Simulation summary

formula & symmetry & case & method & remark & result & measured \\
\hline
tetragonal InCu$_{4}$Y$_{5}$ & P4/mmm & - & r2SCAN meta-GGA & - & electrons per atom (filled shells, Y 4d) 2.2; band centre from the Fermi level (filled shells, Y 4d) -1.97 eV; electrons per atom (filled shells, Cu 3d) 9.7; band centre from the Fermi level (filled shells, Cu 3d) -3.15 eV; electrons per atom (filled shells, In 5s) 1.1; band centre from the Fermi level (filled shells, In 5s) -5.78 eV & - \\
rhombohedral Sn$_{2}$HfS$_{6}$ & R$\bar{3}$ & under an applied pressure of 2 GPa & optB88-vdW & - & lowest optical phonon at the zone centre (negative if imaginary) 17.30 cm⁻¹ & - \\
monoclinic ZnIrSr$_{6}$ & C2/m & - & r2SCAN+rVV10 & - & mean Bader charge (Sr) 0.87 e; mean Bader charge (Ir) -3.09 e; mean Bader charge (Zn) -2.16 e & - \\
Cu3Zn4 & P63/m & - & r2SCAN meta-GGA & - & permittivity at 633 nm (ε1) -16; permittivity at 633 nm (ε2) 5.2 & - \\
monoclinic V$_{3}$Mn$_{3}$Ag$_{2}$O$_{12}$ & C2/c & - & r2SCAN+U & - & elastic constant (C11) 162 GPa; elastic constant (C12) 66.1 GPa; elastic constant (C13) 96.2 GPa; elastic constant (C22) 118 GPa; elastic constant (C23) 97.2 GPa; elastic constant (C33) 186 GPa & - \\
CaY4S4 & C2/m & - & r2SCAN meta-GGA & - & states at the Fermi level per eV per atom of its element (Ca 3d) 0.22; states at the Fermi level per eV per atom of its element (Y 4d) 0.95; states at the Fermi level per eV per atom of its element (S 3p) 0.067 & - \\
monoclinic GaLuSe$_{2}$ & Pm & - & DFT (PBEsol) & - & mean distance from the Lu site to its 9 nearest neighbours 2.924 Å & - \\
monoclinic PdMgSr$_{4}$ & C2/c & - & r2SCAN meta-GGA & - & volume 39.6 Å³ per atom & - \\
tetragonal InZnAu$_{2}$Ba & I$\bar{4}$m2 & - & r2SCAN meta-GGA & - & bulk modulus 62 GPa & - \\
Pd$_{7}$Se$_{2}$ (10$\bar{1}$) grown on zinc monoarsenide (100) & - & - & r2SCAN+rVV10 & - & shortest distance across 2.42 Å; interface dipole -0.17 eV & - \\
monoclinic V$_{4}$MgO$_{8}$ & Cm & - & r2SCAN+U & - & nearest neighbours (V–O) 1.76 Å; nearest neighbours (Mg–O) 2.03 Å & - \\
orthorhombic Pd$_{3}$Ni$_{3}$Sc$_{2}$ & Pmmm & - & r2SCAN with spin–orbit coupling & - & spin magnetisation 0.10 T & - \\
tetragonal SnAu$_{2}$Mg$_{3}$ & P4/mmm & - & r2SCAN meta-GGA & - & formation energy -0.44 eV per atom & - \\
Ti3Rh2In3 & P-62m & (10-10) surface, ending in half a plane of TiIn over In & r2SCAN meta-GGA & - & work function 4.27 eV & - \\
trigonal Mn$_{3}$Si$_{2}$Se$_{6}$ & P$\bar{3}$1c & - & r2SCAN with spin–orbit coupling & - & magnetic anisotropy constant -0.54 MJ/m³; magnetic anisotropy energy -0.28 meV per magnetic atom; spin magnetisation 0.24 T & - \\
P3121 Se(10-10) on I-42d CuInS2(110), fit 3 & - & - & r2SCAN+rVV10 & - & work of separation 0.225 J/m²; shortest distance across 2.61 Å; interface dipole -0.582 eV & - \\
monoclinic Al$_{2}$BaP$_{2}$ & P2$_{1}$/m & - & r2SCAN shifted to the HSE06 gap & - & calculated onset above band gap 0.52 eV; onset of direct absorption at 10 per μm 2.16 eV; direct absorption at 589 nm 6.5 per μm; efficiency of an ideal solar cell 0.5 μm thick by direct absorption 11.6 % & - \\
tetragonal InAg$_{6}$Sb & I4/mmm & - & HISS & - & volume 19.5 Å³ per atom & - \\
tetragonal CoFe$_{2}$ & I4/mmm & (110) surface plane & r2SCAN meta-GGA & - & work function 4.88 eV & - \\
orthorhombic Sn$_{2}$CeBaS$_{6}$ & Pmc2$_{1}$ & - & r2SCAN meta-GGA & - & spin polarisation of current -12 % & - \\
orthorhombic ZrCuRbSe$_{3}$ & Cmcm & - & vdW-DF2 & - & lattice constant a 4.054 Å; lattice constant b 15.503 Å; lattice constant c 10.579 Å & a = 3.895 Å (single crystal, 293 K, single-crystal X-ray diffraction, on the paper's own axes) \\
tetragonal GaPdMg$_{6}$ & I4/mmm & - & r2SCAN meta-GGA & - & nearest neighbours (Mg–Ga) 2.79 Å; nearest neighbours (Mg–Pd) 2.79 Å; nearest neighbours (Mg–Mg) 3.11 Å & - \\
CsOsF6 & R-3m & - & r2SCAN meta-GGA & - & volume 18.6 Å³ per atom & - \\
W2NiRu & P4/mmm & - & r2SCAN meta-GGA & - & volume 13.9 Å³ per atom & - \\
monoclinic VCaF$_{5}$ & P2$_{1}$/c & - & r2SCAN+U & - & field gradient Vzz (Ca) -2.04 ×10²¹ V/m²; field gradient's asymmetry (Ca) 0.51; quadrupole coupling size (Ca) 2.01 MHz; highest NQR line (Ca) 0.420 MHz; field gradient Vzz (V) -7.54 ×10²¹ V/m²; field gradient's asymmetry (V) 0.12 & - \\
rhombohedral Ta$_{2}$Ca$_{3}$Na$_{2}$O$_{9}$ & R32 & - & r2SCAN meta-GGA & - & highest polar longitudinal frequency 827 cm-1 & - \\
orthorhombic CuMn$_{3}$ & Pmmn & - & r2SCAN meta-GGA & doubtful & net magnetic moment 0.76 μB per atom & - \\
La2SnI8 & C2/m & - & r2SCAN+rVV10 & - & density 5.22 g/cm³; energy above competing phases 25 meV/atom; cohesive energy 3.55 eV/atom & - \\
triclinic Ti$_{12}$Sn$_{3}$O$_{32}$C & P1 & without spin polarization & r2SCANh & - & calculated band gap 3.86 eV & - \\
orthorhombic WV & Cmmm & - & r2SCAN meta-GGA & - & mean Bader charge (V) 0.64 e; mean Bader charge (W) -0.64 e & - \\
trigonal SnSi$_{5}$C$_{6}$ & P3m1 & -0.8% equibiaxial strain in (0001) & PET-OMat-S+D3(BJ) (machine-learned potential) & - & volume 11.0 Å³ per atom & - \\
tetragonal PdHf$_{2}$Sb$_{3}$ & P$\bar{4}$m2 & - & r2SCAN, with independent particles & - & film's extinction coefficient k at 248 nm 2.83; film's refractive index n at 248 nm 2.23 & - \\